formula & space group & system & theory & result & measured \\
\hline
ordered ZnSe$_{0.25}$S$_{0.75}$ & P$\bar{4}$3m & - & DFT (PBEsol) & average linear CTE at room temperature 6.825 10⁻⁶/K; Grüneisen γ(300 K) 0.814; isobaric heat capacity C$_{p}$ at room temperature 45.84 J/(mol K); standard entropy at 298.15 K 62.12 J/(mol K) & - \\
rock-salt caesium fluoride (CsF) & Fm$\bar{3}$m & - & DFT (PBE) & average linear CTE at room temperature 43.39 10⁻⁶/K; Grüneisen γ(300 K) 1.918; isobaric heat capacity C$_{p}$ at room temperature 52.50 J/(mol K); standard entropy at 298.15 K 97.12 J/(mol K) & linear thermal expansion coefficient = 32 10⁻⁶/K (298 K), Grüneisen parameter = 1.49 (298.15 K, thermodynamic), heat capacity = 51.1 J/(mol K) (298 K), standard entropy = 92.8 J/(mol K) (298 K) \\
ordered BaTe$_{0.75}$Se$_{0.25}$ & Pm$\bar{3}$m & - & PET-OMAD-S (machine-learned potential) & average linear CTE at room temperature 18.27 10⁻⁶/K; Grüneisen γ(300 K) 1.748; isobaric heat capacity C$_{p}$ at room temperature 50.62 J/(mol K); standard entropy at 298.15 K 100.98 J/(mol K) & - \\
CuAu-I Al$_{0.5}$Ga$_{0.5}$As & - & - & DFT (PBEsol) & average linear CTE at room temperature 4.896 10⁻⁶/K; Grüneisen γ(300 K) 0.632; isobaric heat capacity C$_{p}$ at room temperature 45.44 J/(mol K); standard entropy at 298.15 K 60.78 J/(mol K) & - \\
ordered Mg$_{0.5}$Zn$_{0.5}$O & P4/mmm & - & DFT (PBEsol) & average linear CTE at room temperature 12.04 10⁻⁶/K; Grüneisen γ(300 K) 1.796; isobaric heat capacity C$_{p}$ at room temperature 41.14 J/(mol K); standard entropy at 298.15 K 37.52 J/(mol K) & - \\
ordered CdSe$_{0.5}$S$_{0.5}$ & P$\bar{4}$m2 & - & DFT (PBEsol) & average linear CTE at room temperature 4.022 10⁻⁶/K; Grüneisen γ(300 K) 0.463; isobaric heat capacity C$_{p}$ at room temperature 47.32 J/(mol K); standard entropy at 298.15 K 79.34 J/(mol K) & - \\
rock-salt lithium chloride (LiCl) & Fm$\bar{3}$m & - & PET-OMAD-S (machine-learned potential) & average linear CTE at room temperature 46.59 10⁻⁶/K; Grüneisen γ(300 K) 2.072; isobaric heat capacity C$_{p}$ at room temperature 49.94 J/(mol K); standard entropy at 298.15 K 58.06 J/(mol K) & linear thermal expansion coefficient = 44 10⁻⁶/K (rocksalt, 293 K), Grüneisen parameter = 1.821 (rock salt, 295 K, from measured expansion, bulk modulus and Cp, ultrasonic pulse), heat capacity = 48 J/(mol K) (298.15 K, evaluated compilation), standard entropy = 59.3 J/(mol K) (cubic, 298 K) \\
B1 baria (BaO) & - & - & PET-OMAD-S (machine-learned potential) & average linear CTE at room temperature 17.99 10⁻⁶/K; Grüneisen γ(300 K) 2.084; isobaric heat capacity C$_{p}$ at room temperature 48.74 J/(mol K); standard entropy at 298.15 K 74.96 J/(mol K) & linear thermal expansion coefficient = 17.8 10⁻⁶/K (mean), Grüneisen parameter = 1.56, heat capacity = 47.4 J/(mol K) (298.15 K), standard entropy = 72 J/(mol K) (298.15 K) \\
Al$_{3}$Cu intermetallic & Pm$\bar{3}$m & - & PET-OMAD-S (machine-learned potential) & average linear CTE at room temperature 10.44 10⁻⁶/K; Grüneisen γ(300 K) 1.019; isobaric heat capacity C$_{p}$ at room temperature 93.00 J/(mol K); standard entropy at 298.15 K 128.80 J/(mol K) & - \\
rock-salt RbI & Fm-3m & - & DFT (PBE) & average linear CTE at room temperature 46.33 10⁻⁶/K; Grüneisen γ(300 K) 1.665; isobaric heat capacity C$_{p}$ at room temperature 53.04 J/(mol K); standard entropy at 298.15 K 121.76 J/(mol K) & linear thermal expansion coefficient = 38 10⁻⁶/K (NaCl structure, 300 K, X-ray diffraction), Grüneisen parameter = 1.51 (NaCl structure, 298 K, thermal expansion data), heat capacity = 12.5 cal/(mol K) (298 K), standard entropy = 118 J/(mol K) (cubic, 298 K) \\
ordered CdTe$_{0.25}$S$_{0.75}$ & P$\bar{4}$3m & - & DFT (PBEsol) & average linear CTE at room temperature 4.346 10⁻⁶/K; Grüneisen γ(300 K) 0.498; isobaric heat capacity C$_{p}$ at room temperature 47.14 J/(mol K); standard entropy at 298.15 K 78.70 J/(mol K) & - \\
Ir$_{3}$Pt intermetallic & Pm$\bar{3}$m & - & PET-OMAD-S (machine-learned potential) & average linear CTE at room temperature 7.725 10⁻⁶/K; Grüneisen γ(300 K) 2.707; isobaric heat capacity C$_{p}$ at room temperature 97.64 J/(mol K); standard entropy at 298.15 K 142.08 J/(mol K) & Pt0.25Ir0.75 (alloy, Fm-3m): linear thermal expansion coefficient = 7.38 10⁻⁶/K (295 to 378 K, push-rod dilatometry) \\
CuAu-ordered In$_{0.5}$Ga$_{0.5}$Sb & P$\bar{4}$m2 & - & DFT (PBEsol) & average linear CTE at room temperature 6.053 10⁻⁶/K; Grüneisen γ(300 K) 0.670; isobaric heat capacity C$_{p}$ at room temperature 48.20 J/(mol K); standard entropy at 298.15 K 83.42 J/(mol K) & - \\
cubic aluminium arsenide (AlAs) & - & - & PET-OMAD-S (machine-learned potential) & average linear CTE at room temperature 3.925 10⁻⁶/K; Grüneisen γ(300 K) 0.494; isobaric heat capacity C$_{p}$ at room temperature 44.38 J/(mol K); standard entropy at 298.15 K 56.24 J/(mol K) & linear thermal expansion coefficient = 5.2 10⁻⁶/K (300 K), Grüneisen parameter = 0.66 (high-temperature value, thermal expansion), heat capacity = 45.8 J/(mol K) (zincblende, single crystal), standard entropy = 60.2 J/(mol K) (cubic, 298 K) \\
cubic columbium carbide (NbC) & - & 6 GPa & DFT (PBEsol) & average linear CTE at room temperature 5.004 10⁻⁶/K; Grüneisen γ(300 K) 1.851; isobaric heat capacity C$_{p}$ at room temperature 36.92 J/(mol K); standard entropy at 298.15 K 33.92 J/(mol K) & NbC (Fm-3m) at ambient pressure: heat capacity = 36.8 J/(mol K) (298 K), standard entropy = 8.9 cal/(mol K) (298 K); NbC (face-centred cubic, Fm-3m) at ambient pressure: linear thermal expansion coefficient = 6.84 10⁻⁶/K \\
zinc-blende ZnTe & - & - & DFT (PBEsol) & average linear CTE at room temperature 7.841 10⁻⁶/K; Grüneisen γ(300 K) 0.835; isobaric heat capacity C$_{p}$ at room temperature 48.36 J/(mol K); standard entropy at 298.15 K 81.96 J/(mol K) & linear thermal expansion coefficient = 8.2 10⁻⁶/K (300 K), Grüneisen parameter = 0.07 (zincblende, low-temperature limit, from thermal expansion), heat capacity = 49.79 J/(mol K) (298 K), standard entropy = 79 J/(mol K) (zincblende, 298 K) \\
rock-salt barium monosulfide (BaS) & - & - & DFT (PBEsol) & average linear CTE at room temperature 12.94 10⁻⁶/K; Grüneisen γ(300 K) 1.438; isobaric heat capacity C$_{p}$ at room temperature 48.86 J/(mol K); standard entropy at 298.15 K 78.82 J/(mol K) & linear thermal expansion coefficient = 12 10⁻⁶/K (cubic, 298 to 1273 K), heat capacity = 49.4 J/(mol K) (298.15 K), standard entropy = 78.2 J/(mol K) (298.15 K, evaluated compilation) \\
rock-salt hafnium(IV) carbide (HfC) & Fm$\bar{3}$m & 12 GPa & DFT (PBEsol) & average linear CTE at room temperature 4.185 10⁻⁶/K; Grüneisen γ(300 K) 1.465; isobaric heat capacity C$_{p}$ at room temperature 36.72 J/(mol K); standard entropy at 298.15 K 36.72 J/(mol K) & HfC (B1 (NaCl), Fm-3m) at ambient pressure: linear thermal expansion coefficient = 6.6 10⁻⁶/K (MC_x); HfC (B1, Fm-3m) at ambient pressure: heat capacity = 37.4 J/(mol K); HfC (Fm-3m) at ambient pressure: standard entropy = 9.85 cal/(mol K) (298 K) \\
RuOs$_{3}$Al$_{8}$ intermetallic & Immm & - & PET-OMAD-S (machine-learned potential) & average linear CTE at room temperature 8.117 10⁻⁶/K; Grüneisen γ(300 K) 1.686; isobaric heat capacity C$_{p}$ at room temperature 263.0 J/(mol K); standard entropy at 298.15 K 281.4 J/(mol K) & - \\
Mo & Im-3m & - & PET-OMAD-S (machine-learned potential) & average linear CTE at room temperature 5.478 10⁻⁶/K; Grüneisen γ(300 K) 1.687; isobaric heat capacity C$_{p}$ at room temperature 23.44 J/(mol K); standard entropy at 298.15 K 29.01 J/(mol K) & linear thermal expansion coefficient = 4.9 10⁻⁶/K (fiber), Grüneisen parameter = 1.6 (bcc), heat capacity = 24.1 J/(mol K) (solid), standard entropy = 6.83 cal/(mol K) (298 K, low-temperature calorimetry) \\
MoP & P-6m2 & at 2 GPa & DFT (PBEsol) & average linear CTE at room temperature 4.945 10⁻⁶/K; linear thermal expansion coefficient perpendicular to the c axis at room temperature 4.994 10⁻⁶/K; CTE ∥ c at room temperature 4.847 10⁻⁶/K; Grüneisen γ(300 K) 1.437; isobaric heat capacity C$_{p}$ at room temperature 42.52 J/(mol K); standard entropy at 298.15 K 40.46 J/(mol K) & - \\
rock-salt LiBr & Fm-3m & - & DFT (PBEsol) & average linear CTE at room temperature 43.64 10⁻⁶/K; Grüneisen γ(300 K) 1.925; isobaric heat capacity C$_{p}$ at room temperature 50.66 J/(mol K); standard entropy at 298.15 K 72.04 J/(mol K) & linear thermal expansion coefficient = 49 10⁻⁶/K (rock-salt), Grüneisen parameter = 1.82 (rock salt, 295 K), heat capacity = 48.94 J/(mol K) (298.15 K), standard entropy = 74.3 J/(mol K) (298 K) \\
rock-salt lead monoselenide (PbSe) & - & - & DFT (PBE) & average linear CTE at room temperature 23.40 10⁻⁶/K; Grüneisen γ(300 K) 2.422; isobaric heat capacity C$_{p}$ at room temperature 51.74 J/(mol K); standard entropy at 298.15 K 104.54 J/(mol K) & linear thermal expansion coefficient = 19.4 10⁻⁶/K (295 K), Grüneisen parameter = 1.65 (NaCl type), heat capacity = 50.2 J/(mol K), standard entropy = 24.48 cal/(mol K) (clausthalite, 298 K) \\
Ti$_{2}$FeRe intermetallic & P4/mmm & - & PET-OMAD-S (machine-learned potential) & average linear CTE at room temperature 7.659 10⁻⁶/K; Grüneisen γ(300 K) 1.665; isobaric heat capacity C$_{p}$ at room temperature 92.36 J/(mol K); standard entropy at 298.15 K 110.92 J/(mol K) & - \\
Ba$_{2}$NBr & C2/m & - & PET-OMAD-S (machine-learned potential) & average linear CTE at room temperature 14.33 10⁻⁶/K; Grüneisen γ(300 K) 1.158; isobaric heat capacity C$_{p}$ at room temperature 97.76 J/(mol K); standard entropy at 298.15 K 177.32 J/(mol K) & - \\
ScInN2 & P4/mmm & - & PET-OMAD-S (machine-learned potential) & average linear CTE at room temperature 10.38 10⁻⁶/K; Grüneisen γ(300 K) 2.031; isobaric heat capacity C$_{p}$ at room temperature 82.68 J/(mol K); standard entropy at 298.15 K 82.12 J/(mol K) & - \\
technetium (Tc) & Fm$\bar{3}$m & - & DFT (LDA) & average linear CTE at room temperature 7.750 10⁻⁶/K; Grüneisen γ(300 K) 2.687; isobaric heat capacity C$_{p}$ at room temperature 25.03 J/(mol K); standard entropy at 298.15 K 34.65 J/(mol K) & Tc (hcp, P63/mmc): linear thermal expansion coefficient = 8.06 10⁻⁶/K; Tc (hexagonal, P63/mmc): heat capacity = 24.27 J/(mol K) \\
palladium (Pd) & Fm$\bar{3}$m & - & DFT (PBEsol) & average linear CTE at room temperature 10.30 10⁻⁶/K; Grüneisen γ(300 K) 2.209; isobaric heat capacity C$_{p}$ at room temperature 25.60 J/(mol K); standard entropy at 298.15 K 35.89 J/(mol K) & linear thermal expansion coefficient = 11.2 10⁻⁶/K, Grüneisen parameter = 2.28, heat capacity = 26.1 J/(mol K) (293 K), standard entropy = 37.823 J/(mol K) (fcc, 298 K) \\
B1 scandium monoantimonide (ScSb) & - & 1.5 GPa & DFT (PBEsol) & average linear CTE at room temperature 10.02 10⁻⁶/K; Grüneisen γ(300 K) 1.426; isobaric heat capacity C$_{p}$ at room temperature 48.12 J/(mol K); standard entropy at 298.15 K 69.90 J/(mol K) & - \\
Cu$_{3}$ScGa$_{2}$O$_{6}$ (copper scandium gallium oxide) & C2/m & - & PET-OMAD-S (machine-learned potential) & average linear CTE at room temperature 5.204 10⁻⁶/K; Grüneisen γ(300 K) 0.791; isobaric heat capacity C$_{p}$ at room temperature 236.9 J/(mol K); standard entropy at 298.15 K 261.2 J/(mol K) & - \\
ordered Mg$_{2}$Sn$_{0.25}$Ge$_{0.75}$ & Pm$\bar{3}$m & - & DFT (PBEsol) & average linear CTE at room temperature 15.63 10⁻⁶/K; Grüneisen γ(300 K) 1.387; isobaric heat capacity C$_{p}$ at room temperature 71.10 J/(mol K); standard entropy at 298.15 K 92.88 J/(mol K) & - \\
SrHg intermetallic & Pm$\bar{3}$m & - & PET-OMAD-S (machine-learned potential) & average linear CTE at room temperature 25.01 10⁻⁶/K; Grüneisen γ(300 K) 1.728; isobaric heat capacity C$_{p}$ at room temperature 51.24 J/(mol K); standard entropy at 298.15 K 108.54 J/(mol K) & - \\